Calculated properties

When La3RuPt (P21/c) is calculated with r2SCAN, the energy above the convex hull is 30 meV/atom, the cohesion energy is 5.42 eV atom⁻¹, the N(E_F) is 0.83 per eV per atom, the bare Sommerfeld coefficient is 9.80 mJ/(mol K²), the density is 8.38 g/cm³ and the ΔH_f (incl. SOC) is -0.656 eV atom⁻¹.
When CsCl-type CuY is calculated with r2SCAN, harmonic, the upper-to-lower edge frequency ratio of the lowest phonon band gap (r2SCAN, 1 if no gap) is 1, the phonon zero-point energy computed with the r2SCAN functional is 20.4 meV/atom and the r2SCAN phonon entropy S_ph(298 K) is 85.4 J/(mol K).
When Ir2SnY5 (#140) is calculated with r2SCAN, the energy above the convex hull is 27 meV/atom, the cohesion energy is 5.58 eV atom⁻¹, the N(E_F) is 0.91 per eV per atom, the bare Sommerfeld coefficient is 17.20 mJ/(mol K²), the density is 7.70 g/cm³ and the ΔH_f (incl. SOC) is -0.813 eV atom⁻¹.
When Pd15Cu4Au (P4/mmm) is calculated with r2SCAN, the energy above the convex hull is 1 meV/atom, the cohesion energy is 4.08 eV atom⁻¹, the N(E_F) is 1.09 per eV per atom, the bare Sommerfeld coefficient is 51.4 mJ/(mol K²), the density is 11.79 g/cm³ and the ΔH_f (incl. SOC) is -0.062 eV atom⁻¹.
We ran PBEsol+DMFT on AuPd2V (#123) and found that its electronic heat capacity coefficient is 12.108 mJ/(mol K²).
When MgO2V (#166) is calculated with harmonic phonons (r2SCAN, with PBEsol+U's Born charges), the wavenumber of the largest imaginary mode at the r²SCAN level (written as negative, 0 if absent) is 0 cm-1, the upper limit of the r2SCAN phonon spectrum is 680 cm-1, the average phonon frequency (r2SCAN) is 376 cm-1, the upper-to-lower edge frequency ratio of the lowest phonon band gap (r2SCAN, 1 if no gap) is 1, the phonon zero-point energy computed with the r2SCAN functional is 69.9 meV/atom and the r2SCAN phonon entropy S_ph(298 K) is 60.4 J/(mol K).
When delafossite copper scandium oxide (CuScO2) (#166) is calculated with r2SCAN, the equilibrium volume at 300 K is 12.81 Å^3/atom, the mass density at 300 K is 4.55 g/cm³, the static bulk modulus is 143 GPa, the 0 K bulk modulus is 140 GPa, the 300 K bulk modulus is 139 GPa and the Cp at 300 K is 78.8 J/(mol K). Measurements on it find a volume of 12.75 Å³/atom (diffraction).
When MnGeO3 (C2/c) is calculated with r2SCAN+U, the S_vib(50 K) is 5.5 J/(mol K), the S_vib(100 K) is 23.5 J/(mol K), the S_vib(200 K) is 63.5 J/(mol K), the S_vib(298 K) is 97.0 J/(mol K), the S_vib(600 K) is 171.0 J/(mol K) and the S_vib(1000 K) is 231.5 J/(mol K).
When BaIn5PdPt (#44) is calculated with r2SCAN, the energy above the convex hull is 1 meV/atom, the cohesion energy is 3.61 eV atom⁻¹, the N(E_F) is 0.28 per eV per atom, the bare Sommerfeld coefficient is 5.28 mJ/(mol K²), the density is 8.59 g/cm³ and the ΔH_f (incl. SOC) is -0.626 eV atom⁻¹.
When Ta2NbGaN (Cmc21) is calculated with PBEsol+DMFT, the electronic heat capacity coefficient is 6.095 mJ/(mol K²).
We ran a learned potential, harmonic, at constant volume, on a structure that the potential relaxed and DFT didn't on Ba2MgWO6 (barium magnesium tungstate) (#225) and found that its constant-volume heat capacity C_V at 298 K (MLIP, harmonic approximation) is 197 J/(mol K).
We ran PET-OMat, harmonic, on a structure that the potential relaxed and DFT didn't on As2Ti5 (#26) and found that its upper-to-lower edge frequency ratio of the lowest phonon band gap (machine-learning potential, 1 if no gap) is 1.03, its vibrational zero-point energy calculated with a machine learning force field is 39.1 meV/atom and its vibrational entropy at 298 K from a machine-learning potential is 189.0 J/(mol K).
We ran r2SCAN+rVV10, harmonic on Ag2CdSnTe4 (#82) and found that its upper-to-lower edge frequency ratio of the lowest phonon band gap (r2SCAN, 1 if no gap) is 1.06, its phonon zero-point energy computed with the r2SCAN functional is 18.7 meV/atom and its r2SCAN phonon entropy S_ph(298 K) is 387.2 J/(mol K).
When Ni2PtS3Te3 (#146) is calculated with PBEsol+DMFT, the electronic heat capacity coefficient is 9.135 mJ/(mol K²).
When Ag2CuIn4 (#12) is calculated with r2SCAN, the energy above the convex hull is 38 meV/atom, the cohesion energy is 2.78 eV atom⁻¹, the N(E_F) is 0.36 per eV per atom, the bare Sommerfeld coefficient is 5.88 mJ/(mol K²) and the density is 8.30 g/cm³.
We ran PBEsol+DMFT on a (100)-oriented Nb4W5 surface (#139) (9.6 Å thick film) and found that its electronic heat capacity coefficient is 25.839 mJ/(mol K²).
When Fe5Mn2Pd (#44) is calculated with PBEsol+DMFT (remark: not the ground state), the electronic heat capacity coefficient is 56.056 mJ/(mol K²).
We ran r2SCAN on Au2YZn3 (#191) and found that its energy above the convex hull is 0.0 meV/atom, its cohesion energy is 3.10 eV atom⁻¹, its N(E_F) is 0.41 per eV per atom, its bare Sommerfeld coefficient is 5.76 mJ/(mol K²), its density is 10.51 g/cm³ and its ΔH_f (incl. SOC) is -0.556 eV atom⁻¹.
When Al2MnPd9 (#123) is calculated with r2SCAN, the energy above the convex hull is 34 meV/atom, the cohesion energy is 4.46 eV atom⁻¹, the N(E_F) is 0.78 per eV per atom, the bare Sommerfeld coefficient is 22.1 mJ/(mol K²) and the density is 10.11 g/cm³.
We ran r2SCAN, harmonic, at constant volume on NiTbZn11 (#12) and found that its constant-volume heat capacity at 298 K (r2SCAN, harmonic approximation) is 311 J/(mol K).
When Sc2Co2Zn (Immm) is calculated with r2SCAN, the energy above the convex hull is 75 meV/atom, the cohesion energy is 4.06 eV atom⁻¹, the N(E_F) is 0.57 per eV per atom, the bare Sommerfeld coefficient is 6.70 mJ/(mol K²) and the density is 5.82 g/cm³.
We ran r2SCAN on RhSn4Sr2Zn3 (#115) and found that its energy above the convex hull is 94 meV/atom, its cohesion energy is 3.07 eV atom⁻¹, its N(E_F) is 0.45 per eV per atom, its bare Sommerfeld coefficient is 10.6 mJ/(mol K²), its density is 6.63 g/cm³ and its ΔH_f (incl. SOC) is -0.422 eV atom⁻¹.
When Au2Al with Fe on 3 of 16 Au sites is calculated with r2SCAN, the relative volume of formation is -3.06 %, the enthalpy of formation from the elements is -0.2520 eV/atom and the energy relative to competing phases is 0.0480 eV/atom.
When Ti2Ni12P7 (P-6) is calculated with r2SCAN, the energy above the convex hull is 0.0 meV/atom, the cohesion energy is 4.94 eV atom⁻¹, the N(E_F) is 0.40 per eV per atom, the bare Sommerfeld coefficient is 19.5 mJ/(mol K²) and the density is 7.07 g/cm³.
We ran r2SCAN on BaCaIn2Zn2 (#164) and found that its energy above the convex hull is 15 meV/atom, its cohesion energy is 2.45 eV atom⁻¹, its N(E_F) is 0.36 per eV per atom, its bare Sommerfeld coefficient is 5.10 mJ/(mol K²) and its density is 5.45 g/cm³.
When rock-salt tin arsenide (SnAs) is calculated with r2SCAN, the C_V at 50 K is 23.8 J/(mol K), the C_V at 100 K is 40.4 J/(mol K), the C_V at 200 K is 47.2 J/(mol K), the C_V at 298 K is 48.6 J/(mol K), the C_V at 600 K is 49.6 J/(mol K) and the C_V at 1000 K is 49.8 J/(mol K).
We ran r2SCAN on Cu3NbS2Te2 (#35) and found that its C_V at 50 K is 64.0 J/(mol K), its C_V at 100 K is 125.6 J/(mol K), its C_V at 200 K is 172.0 J/(mol K), its C_V at 298 K is 185.6 J/(mol K), its C_V at 600 K is 196.0 J/(mol K) and its C_V at 1000 K is 198.4 J/(mol K).
We ran PBEsol+DMFT on Rh2Co (P-3m1) and found that its electronic heat capacity coefficient is 27.492 mJ/(mol K²).
When HfPSe (#129) is calculated with r2SCAN+rVV10, the energy above the convex hull is 79 meV/atom, the cohesion energy is 5.53 eV atom⁻¹, the N(E_F) is 0.24 per eV per atom, the bare Sommerfeld coefficient is 1.71 mJ/(mol K²), the density is 8.27 g/cm³ and the ΔH_f (incl. SOC) is -1.212 eV atom⁻¹.
When GaLaTe2 (#11) is calculated with r2SCAN+rVV10, the S_vib(50 K) is 32.4 J/(mol K), the S_vib(100 K) is 81.2 J/(mol K), the S_vib(200 K) is 143.6 J/(mol K), the S_vib(298 K) is 182.4 J/(mol K), the S_vib(600 K) is 251.2 J/(mol K) and the S_vib(1000 K) is 302.0 J/(mol K).
When L12 InNi3 (uniaxial [110] strain of +2%, laterally clamped) is calculated with PBEsol+DMFT, the electronic heat capacity coefficient is 27.944 mJ/(mol K²). In experiments on InNi3 (P63/mmc), the Sommerfeld coefficient is 51.6 mJ/(mol K²) (with the phonons' share taken from Ni₃Sn, at a low temperature, from the heat capacity, on a sintered polycrystal).
We ran r2SCAN+rVV10 on Mn2Na2PaSe6 (#12) and found that its energy above the convex hull is 20 meV/atom, its cohesion energy is 4.16 eV atom⁻¹, its N(E_F) is 0.18 per eV per atom, its bare Sommerfeld coefficient is 4.6 mJ/(mol K²), its density is 5.29 g/cm³ and its ΔH_f (incl. SOC) is -1.236 eV atom⁻¹.